| compound | symmetry | case | functional | remark | result | experimental value |
|---|---|---|---|---|---|---|
| AlGe2NaO6 clinopyroxene | - | - | DFT (r2SCAN) | - | cell volume per atom 11 Å³/atom | - |
| ClCoI | I2_12_12_1, No. 24 | - | DFT (r2SCAN) | - | largest altermagnetic band splitting 0.45 eV; average altermagnetic spin splitting 0.048 eV; energy gain of the most stable altermagnetic configuration over the lowest non-altermagnetic one 8.2 meV per magnetic atom | - |
| B2Co3Sc | P6/mmm, No. 191 | - | DFT (PBE) | - | net magnetization 0.0 μ_B/atom | - |
| GeSSe | P2/m, No. 10 | nanosheet, 3 layers thick | PBE+D3(BJ) | - | cleavage energy 0.4 J/m^2 | - |
| BeF4Fe | I-4, No. 82 | - | r2SCAN+U | the magnetic order is undecided | maximum magnetic moment on an individual atom 3.38 Bohr magnetons; magnetisation μ_0M 0.46 T; energy change from FM to the most stable non-FM ordering 0.0 meV per magnetic atom | - |
| B4Ra2Rh5 | Fmmm, No. 69 | (010)-oriented surface, different surface termination | DFT (r2SCAN) | - | specific surface energy 1.1 J/m^2 | - |
| lithium trifluoroberyllate | Ibam, No. 72 | - | hybrid DFT (HSE06) | - | calculated smallest direct band-gap energy E_g,dir 9.97 eV; density ρ 1.97 g/cm^3; energy above the convex hull of competing phases 4 meV atom⁻¹ | - |
| cubic strontium nickel tungstate | - | - | r2SCAN+U | - | maximum magnetic moment on an individual atom 1.71 Bohr magnetons; magnetisation μ_0M 0.00 T; energy change from FM to the most stable non-FM ordering -15 meV per magnetic atom | Sr2NiWO6 (tetragonal B-site ordered double perovskite, I4/m): ordered moment 1.9 μB (for Ni, 1.5 K, neutron powder diffraction) |